Computed values

NiCuAl2 (P4/mmm) / r2SCAN / direction-averaged resistivity scaling figure of merit (ρ0λ): 11.06 10⁻¹⁶ Ω m² / product of resistivity and electron mean free path in the ab plane: 10.19 10⁻¹⁶ Ω m² / c-axis resistivity–mean free path product: 13.32 10⁻¹⁶ Ω m² / VRH Poisson's ratio: 0.291 / longitudinal sound velocity vl (polycrystalline): 6.566 km/s / polycrystalline shear wave velocity: 3.563 km/s
Mo2AsN (P-6m2, hexagonal) / PBEsol / direction-averaged resistivity scaling figure of merit (ρ0λ): 9.460 10⁻¹⁶ Ω m² / product of resistivity and electron mean free path in the ab plane: 12.16 10⁻¹⁶ Ω m² / c-axis resistivity–mean free path product: 6.553 10⁻¹⁶ Ω m² / VRH Poisson's ratio: 0.278 / longitudinal sound velocity vl (polycrystalline): 6.972 km/s / polycrystalline shear wave velocity: 3.865 km/s
AgRhRu2 (P3m1, trigonal) / PBEsol / direction-averaged resistivity scaling figure of merit (ρ0λ): 5.885 10⁻¹⁶ Ω m² / product of resistivity and electron mean free path in the ab plane: 4.785 10⁻¹⁶ Ω m² / c-axis resistivity–mean free path product: 10.90 10⁻¹⁶ Ω m² / VRH Poisson's ratio: 0.311 / longitudinal sound velocity vl (polycrystalline): 5.621 km/s / polycrystalline shear wave velocity: 2.945 km/s
InAg2Au (P3m1, trigonal) / PBEsol / direction-averaged resistivity scaling figure of merit (ρ0λ): 13.11 10⁻¹⁶ Ω m² / product of resistivity and electron mean free path in the ab plane: 13.24 10⁻¹⁶ Ω m² / c-axis resistivity–mean free path product: 12.87 10⁻¹⁶ Ω m² / VRH Poisson's ratio: 0.393 / longitudinal sound velocity vl (polycrystalline): 3.378 km/s / polycrystalline shear wave velocity: 1.421 km/s
AlCu2Ag (P-3m1, trigonal) / PBEsol / direction-averaged resistivity scaling figure of merit (ρ0λ): 9.251 10⁻¹⁶ Ω m² / product of resistivity and electron mean free path in the ab plane: 8.468 10⁻¹⁶ Ω m² / c-axis resistivity–mean free path product: 11.35 10⁻¹⁶ Ω m² / VRH Poisson's ratio: 0.346 / longitudinal sound velocity vl (polycrystalline): 4.896 km/s / polycrystalline shear wave velocity: 2.374 km/s
TiWRuIr (P4mm) / PBEsol / direction-averaged resistivity scaling figure of merit (ρ0λ): 9.714 10⁻¹⁶ Ω m² / product of resistivity and electron mean free path in the ab plane: 7.664 10⁻¹⁶ Ω m² / c-axis resistivity–mean free path product: 20.89 10⁻¹⁶ Ω m² / VRH Poisson's ratio: 0.353 / longitudinal sound velocity vl (polycrystalline): 4.924 km/s / polycrystalline shear wave velocity: 2.348 km/s
Mo3Ti (P4/mmm, tetragonal) / PBEsol / direction-averaged resistivity scaling figure of merit (ρ0λ): 6.615 10⁻¹⁶ Ω m² / product of resistivity and electron mean free path in the ab plane: 6.209 10⁻¹⁶ Ω m² / c-axis resistivity–mean free path product: 7.608 10⁻¹⁶ Ω m² / VRH Poisson's ratio: 0.321 / longitudinal sound velocity vl (polycrystalline): 6.246 km/s / polycrystalline shear wave velocity: 3.211 km/s
AlPtTi2 (P3m1, trigonal) / PBEsol / direction-averaged resistivity scaling figure of merit (ρ0λ): 13.75 10⁻¹⁶ Ω m² / product of resistivity and electron mean free path in the ab plane: 10.17 10⁻¹⁶ Ω m² / c-axis resistivity–mean free path product: 46.52 10⁻¹⁶ Ω m² / VRH Poisson's ratio: 0.315 / longitudinal sound velocity vl (polycrystalline): 5.265 km/s / polycrystalline shear wave velocity: 2.739 km/s
PtCuAl (P3m1) / PBEsol / direction-averaged resistivity scaling figure of merit (ρ0λ): 8.056 10⁻¹⁶ Ω m² / product of resistivity and electron mean free path in the ab plane: 8.292 10⁻¹⁶ Ω m² / c-axis resistivity–mean free path product: 7.622 10⁻¹⁶ Ω m² / VRH Poisson's ratio: 0.344 / longitudinal sound velocity vl (polycrystalline): 4.662 km/s / polycrystalline shear wave velocity: 2.272 km/s
CuPtIrRu (P3m1, trigonal) / PBEsol / direction-averaged resistivity scaling figure of merit (ρ0λ): 6.045 10⁻¹⁶ Ω m² / product of resistivity and electron mean free path in the ab plane: 5.249 10⁻¹⁶ Ω m² / c-axis resistivity–mean free path product: 8.677 10⁻¹⁶ Ω m² / VRH Poisson's ratio: 0.325 / longitudinal sound velocity vl (polycrystalline): 5.038 km/s / polycrystalline shear wave velocity: 2.563 km/s
TiAgPt2 (P-6m2) / PBEsol / direction-averaged resistivity scaling figure of merit (ρ0λ): 8.103 10⁻¹⁶ Ω m² / product of resistivity and electron mean free path in the ab plane: 5.852 10⁻¹⁶ Ω m² / c-axis resistivity–mean free path product: 35.12 10⁻¹⁶ Ω m² / VRH Poisson's ratio: 0.366 / longitudinal sound velocity vl (polycrystalline): 4.179 km/s / polycrystalline shear wave velocity: 1.922 km/s
TaHfC (R3m, rhombohedral) / PBEsol / direction-averaged resistivity scaling figure of merit (ρ0λ): 10.32 10⁻¹⁶ Ω m² / product of resistivity and electron mean free path in the ab plane: 12.26 10⁻¹⁶ Ω m² / c-axis resistivity–mean free path product: 7.840 10⁻¹⁶ Ω m² / VRH Poisson's ratio: 0.369 / longitudinal sound velocity vl (polycrystalline): 4.413 km/s / polycrystalline shear wave velocity: 2.008 km/s
bct In / PBE / direction-averaged resistivity scaling figure of merit (ρ0λ): 7.554 10⁻¹⁶ Ω m² / product of resistivity and electron mean free path in the ab plane: 7.390 10⁻¹⁶ Ω m² / c-axis resistivity–mean free path product: 7.904 10⁻¹⁶ Ω m² / VRH Poisson's ratio: 0.452 / longitudinal sound velocity vl (polycrystalline): 2.401 km/s / polycrystalline shear wave velocity: 0.711 km/s; vs experiment: Poisson's ratio 0.45 (polycrystal, ultrasonic pulse-echo), longitudinal speed of sound 2.56 km/s (polycrystal, 293 K), transverse speed of sound 0.74 km/s (293 K)
TiIr2W (P4/mmm, tetragonal) / PBEsol / direction-averaged resistivity scaling figure of merit (ρ0λ): 7.274 10⁻¹⁶ Ω m² / product of resistivity and electron mean free path in the ab plane: 6.892 10⁻¹⁶ Ω m² / c-axis resistivity–mean free path product: 8.181 10⁻¹⁶ Ω m² / VRH Poisson's ratio: 0.314 / longitudinal sound velocity vl (polycrystalline): 5.160 km/s / polycrystalline shear wave velocity: 2.686 km/s
Al2RhIr (P3m1, trigonal) / PBEsol / direction-averaged resistivity scaling figure of merit (ρ0λ): 8.067 10⁻¹⁶ Ω m² / product of resistivity and electron mean free path in the ab plane: 6.116 10⁻¹⁶ Ω m² / c-axis resistivity–mean free path product: 22.29 10⁻¹⁶ Ω m² / VRH Poisson's ratio: 0.337 / longitudinal sound velocity vl (polycrystalline): 5.095 km/s / polycrystalline shear wave velocity: 2.524 km/s